Computed values

Crystal & Space group & Case & Functional & Result & expt. \\
\hline
NiAl (nickel monoaluminide) & Pmmn, orthorhombic & - & GGA-PBEsol & lowest zone-centre optic mode frequency (negative when imaginary) 106.7 cm^-1; mean linear expansion coefficient α at 300 K 12.62 ×10⁻⁶ K⁻¹; mean Gruneisen parameter ⟨γ⟩ (300 K) 1.891; Cp (300 K) 46.26 J/(mol K); entropy at 298.15 K 52.50 J/(mol K) & NiAl (Pm-3m): linear thermal expansion coefficient = 13.5 10⁻⁶/K (polycrystal, 293 to 473 K, push-rod dilatometry); NiAl (Pm-3m): heat capacity = 10.984 cal/(mol K) (298 K); NiAl (cubic, Pm-3m): standard entropy = 54.1 J/(mol K) (298 K) \\
BaCuMgTe$_{3}$ & Cmcm, orthorhombic & - & r2SCAN+rVV10 & energy above the hull (EAH) 69 meV per atom; E$_{coh}$ 3.62 eV per atom; density of states at the Fermi energy 0.50 per eV per atom; bare electronic specific heat coefficient γ 7.14 mJ/(mol K²); density 5.82 g/cm³; formation energy with SOC -1.010 eV per atom & - \\
CaFe$_{2}$C$_{2}$ & I4/mmm, tetragonal & at 6 GPa & PBEsol+DMFT & Sommerfeld parameter γ 6.255 mJ/(mol K²) & - \\
Ir$_{2}$ZnSi & Fm$\bar{3}$m, cubic & - & r²SCAN & energy above the hull (EAH) 103 meV per atom; E$_{coh}$ 5.53 eV per atom; density of states at the Fermi energy 0.31 per eV per atom; bare electronic specific heat coefficient γ 2.92 mJ/(mol K²); density 15.15 g/cm³; formation energy with SOC -0.411 eV per atom & - \\
Ca$_{3}$IrGa$_{3}$ & C2/m, monoclinic & - & r²SCAN & energy above the hull (EAH) 36 meV per atom; E$_{coh}$ 3.72 eV per atom; density of states at the Fermi energy 0.63 per eV per atom; bare electronic specific heat coefficient γ 10.50 mJ/(mol K²); density 5.30 g/cm³; formation energy with SOC -0.586 eV per atom & - \\
YAu$_{8}$Al$_{4}$ & I4/mmm, tetragonal & - & r²SCAN & energy above the hull (EAH) 19 meV per atom; E$_{coh}$ 4.03 eV per atom; density of states at the Fermi energy 0.36 per eV per atom; bare electronic specific heat coefficient γ 11.0 mJ/(mol K²); density 12.86 g/cm³; formation energy with SOC -0.523 eV per atom & - \\
Ca2NF & Fd-3m & - & r²SCAN & phonon entropy at 50 K 4.0 J/(mol K); phonon entropy at 100 K 22.0 J/(mol K); phonon entropy at 200 K 63.2 J/(mol K); phonon entropy at 298 K 95.2 J/(mol K); phonon entropy at 600 K 159.6 J/(mol K); phonon entropy at 1000 K 209.6 J/(mol K) & - \\
Y$_{6}$Rh$_{2}$Ge & Immm, orthorhombic & - & r²SCAN & energy above the hull (EAH) 79 meV per atom; E$_{coh}$ 5.03 eV per atom; density of states at the Fermi energy 0.58 per eV per atom; bare electronic specific heat coefficient γ 12.42 mJ/(mol K²); density 5.89 g/cm³ & - \\
Mn2FeAlC & P4/mmm & - & r²SCAN & energy above the hull (EAH) 38 meV per atom; E$_{coh}$ 4.60 eV per atom; density of states at the Fermi energy 0.32 per eV per atom; bare electronic specific heat coefficient γ 3.80 mJ/(mol K²); density 5.69 g/cm³ & - \\
RhPd$_{2}$Ag & R$\bar{3}$m, rhombohedral & - & r²SCAN & energy above the hull (EAH) 78 meV per atom; E$_{coh}$ 4.09 eV per atom; density of states at the Fermi energy 0.98 per eV per atom; bare electronic specific heat coefficient γ 9.28 mJ/(mol K²); density 11.54 g/cm³ & - \\
HfTiNb & C2/m, monoclinic & - & r²SCAN & energy above the hull (EAH) 64 meV per atom; E$_{coh}$ 5.77 eV per atom; density of states at the Fermi energy 1.20 per eV per atom; bare electronic specific heat coefficient γ 8.49 mJ/(mol K²); density 9.20 g/cm³; formation energy with SOC 0.051 eV per atom & - \\
FeV$_{4}$S$_{8}$ & P6$_{3}$/mmc, hexagonal & - & r²SCAN & energy above the hull (EAH) 54 meV per atom; E$_{coh}$ 4.63 eV per atom; density of states at the Fermi energy 0.10 per eV per atom; bare electronic specific heat coefficient γ 3.1 mJ/(mol K²); density 3.97 g/cm³ & - \\
NbAgCo$_{4}$ & F$\bar{4}$3m, cubic & - & PBEsol+DMFT & Sommerfeld parameter γ 45.498 mJ/(mol K²) & - \\
Sc$_{4}$SnS$_{2}$ & Cmcm, orthorhombic & - & r²SCAN & energy above the hull (EAH) 19 meV per atom; E$_{coh}$ 5.09 eV per atom; density of states at the Fermi energy 0.61 per eV per atom; bare electronic specific heat coefficient γ 10.15 mJ/(mol K²); density 4.19 g/cm³; formation energy with SOC -1.484 eV per atom & - \\
CoRh$_{2}$Pt$_{8}$ & C2/m, monoclinic & - & r²SCAN & energy above the hull (EAH) 7 meV per atom; E$_{coh}$ 5.61 eV per atom; density of states at the Fermi energy 1.17 per eV per atom; bare electronic specific heat coefficient γ 30.2 mJ/(mol K²); density 18.67 g/cm³; formation energy with SOC -0.056 eV per atom & - \\
WV2C2Si & P63/mmc & - & PBEsol+DMFT & Sommerfeld parameter γ 11.712 mJ/(mol K²) & - \\
Ca$_{5}$Mg$_{19}$Si$_{12}$ & P$\bar{6}$2m, hexagonal & - & r²SCAN & energy above the hull (EAH) 39 meV per atom; E$_{coh}$ 3.04 eV per atom; density of states at the Fermi energy 0.09 per eV per atom; bare electronic specific heat coefficient γ 7.9 mJ/(mol K²); density 2.16 g/cm³ & - \\
Mg$_{2}$CuZn$_{3}$ & R$\bar{3}$m, rhombohedral & - & r²SCAN & energy above the hull (EAH) 0.0 meV per atom; E$_{coh}$ 2.15 eV per atom; density of states at the Fermi energy 0.22 per eV per atom; bare electronic specific heat coefficient γ 3.12 mJ/(mol K²); density 5.55 g/cm³ & - \\
Pd15PtIn4 & P4/mmm & - & r²SCAN & energy above the hull (EAH) 25 meV per atom; E$_{coh}$ 4.23 eV per atom; density of states at the Fermi energy 0.88 per eV per atom; bare electronic specific heat coefficient γ 41.4 mJ/(mol K²); density 11.85 g/cm³; formation energy with SOC -0.388 eV per atom & - \\
Hf$_{9}$W$_{4}$As & P6$_{3}$/mmc, hexagonal & - & r²SCAN & energy above the hull (EAH) 0.0 meV per atom; E$_{coh}$ 6.85 eV per atom; density of states at the Fermi energy 0.55 per eV per atom; bare electronic specific heat coefficient γ 18.2 mJ/(mol K²); density 14.17 g/cm³; formation energy with SOC -0.277 eV per atom & - \\
Tl2BaMoBr8 & P2/m & - & r2SCAN+U+rVV10 & energy above the hull (EAH) 94 meV per atom; density of states at the Fermi energy 0.27 per eV per atom; bare electronic specific heat coefficient γ 7.6 mJ/(mol K²); density 5.23 g/cm³; formation energy with SOC -1.160 eV per atom & - \\
Zr$_{5}$Rh$_{4}$Cu & P4/mmm, tetragonal & - & r²SCAN & energy above the hull (EAH) 67 meV per atom; E$_{coh}$ 6.08 eV per atom; density of states at the Fermi energy 0.86 per eV per atom; bare electronic specific heat coefficient γ 20.3 mJ/(mol K²); density 8.80 g/cm³ & - \\
Sc4BBr2Cl3 & C2/m & - & r²SCAN & energy above the hull (EAH) 5 meV per atom; E$_{coh}$ 4.65 eV per atom; density of states at the Fermi energy 0.40 per eV per atom; bare electronic specific heat coefficient γ 9.4 mJ/(mol K²); density 3.48 g/cm³ & - \\
CaBe2Ge2 & P4/nmm & - & r²SCAN & energy above the hull (EAH) 28 meV per atom; E$_{coh}$ 3.80 eV per atom; density of states at the Fermi energy 0.14 per eV per atom; bare electronic specific heat coefficient γ 1.60 mJ/(mol K²); density 4.27 g/cm³ & density = 4.21 g/cm³ (CaBe2Ge2 type, X-ray diffraction) \\